According to r2SCAN+SOC, CsPo [Fm-3m] has a density of states within about 0.2 eV of the Fermi level of 2.353 states/eV per atom and a mean Fermi velocity of 1.494 10⁵ m/s.

At the r2SCAN+rVV10 level, amorphous Si67Ti20Li13 oxide (remark: a learned potential made the glass) shows a Cahill-Pohl minimum thermal conductivity at 300 K of 1.0 W/(m K), a Cahill-Pohl minimum thermal conductivity at high temperature of 1.1 W/(m K), a longitudinal speed of sound of 5.33 km/s and a transverse speed of sound of 3.20 km/s.

At the r2SCAN level, Ga1 Sn1 V6 [Pm3̄] shows an interband ε2 (0.5 eV) of 56, an interband ε2 (0.75 eV) of 53, an interband ε2 (1 eV) of 39, an interband ε2 (1.25 eV) of 35, an interband ε2 (1.5 eV) of 28 and an interband ε2 (2 eV) of 28.

According to HSE06, a Li atom occupying a Zn site in amorphous InGaZnO4 (mean of the individual site values) (remark: this method failed its lab check; a learned potential made the glass) has a transition level above valence band (0/-1) of 0.80 eV and a transition level below conduction band (0/-1) of 1.89 eV.

According to HSE06 + spin-orbit coupling, electrons in Ba2ZnWO6 [Fm-3m] has a highest power factor over relaxation time (300 K) of 17 ×10¹⁰ W/(m K² s), a highest power factor over relaxation time (600 K) of 34 ×10¹⁰ W/(m K² s) and a highest power factor over relaxation time (900 K) of 38 ×10¹⁰ W/(m K² s).

At the HSE06 level, Al3 As3 Ge2 [R3m] (temperature: 300) shows a lattice thermal conductivity in its best direction at 300 K by the Boltzmann equation in HSE06 of 56.45 W/(m K), a mean lattice thermal conductivity with one isotope of each element at 300 K by the Boltzmann equation in HSE06 of 52.88 W/(m K), a share of the heat-carrying phonons' scattering that is by four-phonon collisions in HSE06 at 300 K of 12 %, a free path beyond which half of the heat is carried at 300 K by the Boltzmann equation in HSE06 of 271.0 nm, a lattice thermal conductivity along a at 300 K by the Boltzmann equation in HSE06 of 56.45 W/(m K) and a lattice thermal conductivity along b at 300 K by the Boltzmann equation in HSE06 of 56.45 W/(m K).

At the r2SCAN level, Mg1 O8 Ta3 [Immm] (remark: the magnetic order is undecided) shows a largest atomic moment of 0.16 μB, a magnetisation of 0.08 T and a size of the spin polarisation at Fermi level of 57 %.

According to r2SCAN+rVV10 with HSE06 band edges, nitrogen incorporated on the sulfur sublattice in B1 lead sulphide has a transition level above valence band (0/-1) of 0.00 eV and a transition level below conduction band (0/-1) of 0.80 eV.

At the LDA level, 2H-tin(IV) sulfide (applied [0001]–[112̄0] shear of +2.25%) (remark: doubtful: it relaxed to a cell whose proportions differ from the given one's by over 8%; without LO-TO splitting) shows a highest zone-center phonon frequency of 335 cm-1. In experiments on unstrained SnS2 (P-3m1), the highest zone-centre phonon is 339 cm⁻¹ (single crystal, room-temperature far-infrared reflectivity).

According to r2SCAN+rVV10 with HSE06 band edges, ThGe(100) [Fm3̄m] deposited on FeSi(100) [P2₁3] (remark: this method failed a lab check: a barrier's change between two metals on one substrate) has an electron barrier of 0.80 eV and a hole barrier of 0.66 eV.

According to r2SCAN, rhombohedral double perovskite Ba₂BiSbO₆ has a volume of 15.7 Å³/atom. As measured, it has a volume of 15.66 Å³/atom (diffraction).

According to PBE0, Sb3 Sc1 Se2 Te4 [R3m] has a theoretical smallest direct gap of 0.961 eV.

According to r2SCAN+rVV10, CsRbWSe4 [P21/m] has a theoretical least direct gap of 1.85 eV and a theoretical band gap with spin-orbit coupling of 1.80 eV.

At the r2SCAN+rVV10 level, Fe1 Rb3 Se4 [C2] shows a hole mass (at 6° from c) of 1.4 m_e, a hole mass (along b) of 3.1 m_e and a hole mass (at 6° from the normal to the bc plane) of 3.5 m_e.

According to r2SCAN, Al1 Hf2 Nb1 [P4/mmm] has a states at Fermi level with spin-orbit coupling of 0.88 per eV per atom and a cohesive energy with spin-orbit coupling of 5.71 eV/atom.

At the PBEsol level, Cu3 Ir2 (011̄8) [R3̄m] shows a surface energy of 2.18 J/m2.

At the r2SCAN level, CsCl-type cobalt monosilicide (100) [Pm3̄m] (terminated by a half layer of Si, with Co beneath) shows a work function of 4.69 eV. Measurements on CoSi (P213) find a work function of 4.87 eV (polycrystal).

At the r2SCAN level, Ga3 Zn7 [P1̄] shows a mean Bader charge (Zn) of 0.03 e and a mean Bader charge (Ga) of -0.06 e.

At the r2SCAN level, Cu1 O2 Sr1 [Cmcm] ((010) biaxial strain, ε = -2%) shows a lowest optical phonon at the zone centre (negative if imaginary) of 80.87 cm⁻¹.

At the r2SCAN level, Ni substituting for Ir in B2 IrAl [Pm-3m] (1 in 16) (remark: doubtful) shows a density of states within about 0.4 eV of the Fermi level of 0.274 states/eV per atom.

At the HSE06 + spin-orbit coupling level, holes in the valence band of Ba3 In2 P4 [C2/c] shows a Seebeck coefficient at 900 K (doping 1e+18 per cm³) of 611 μV/K, a Seebeck coefficient at 900 K (doping 1e+19 per cm³) of 414 μV/K, a Seebeck coefficient at 900 K (doping 1e+20 per cm³) of 230 μV/K and a Seebeck coefficient at 900 K (doping 1e+21 per cm³) of 99 μV/K.

According to r2SCAN, Ni2 Rh2 W1 [C2/m] has a volume of 12.9 Å³/atom.

At the r2SCAN+rVV10 with HSE06 band edges level, Pd(111) [Fm3̄m] deposited on CaGa₄O₇(100) [C2/c] (remark: this method failed a lab check: a barrier's change between two metals on one substrate) shows an electron barrier of 2.03 eV and a hole barrier of 2.45 eV.

According to r2SCAN + spin-orbit coupling, Al2 Mn1 Rh1 [P4/mmm] has an orbital moments (spins along c, Al) of 0.003 μB and an orbital moments (spins along a, Al) of 0.001 μB.

At the r2SCAN with HSE06 band edges level, lithium incorporated on the magnesium sublattice in Mg1 N5 O2 P3 Sr1 [P2₁/c] (under the most favorable growth conditions for the defect) (remark: further charges may be stable) shows a formation energy with Fermi level in mid gap of 0.04 eV.

At the HSE06+D3 level, Hf2 S4 Se2 Sn1 [Cm] shows a theoretical band gap of 1.45 eV.

At the r2SCAN level, Bi1 Cu1 S3 Sr1 [P2₁/m] shows an electron Frohlich coupling of 1.87, an electron polaron binding of 57 meV, a hole Frohlich coupling of 3.86, a hole polaron binding of 121 meV and a mean longitudinal polar phonon of 29 meV.

At the r2SCAN+rVV10 level, As2 Ba2 Sn1 [P2₁/c] shows a shear modulus of 21.5 GPa, a Young's modulus of 53.9 GPa, a Poisson ratio of 0.25, a density of 5.44 g/cm³, a hydrostatic bulk modulus of 36.4 GPa and a universal anisotropy index of 1.2.

According to r2SCAN+rVV10, I1 Mo2 Ta1 Te5 [Pmmn] has a shear modulus of 29 GPa and a Young's modulus of 70 GPa.

According to LDA, Ir1 P1 Te1 (001) [P2₁3] (t_film = 6.0 Å) (remark: doubtful: it includes the strain energy of another functional's geometry) has a surface energy of 1.44 J/m2.

According to r2SCAN+rVV10, Cr1 Cs1 Ge1 Te3 [P2₁/m] has a net magnetic moment of 0.50 μB/atom.

According to r2SCAN, LaPtPdIn [P63mc] has a density of states within about 0.2 eV of the Fermi level of 0.510 states/eV per atom.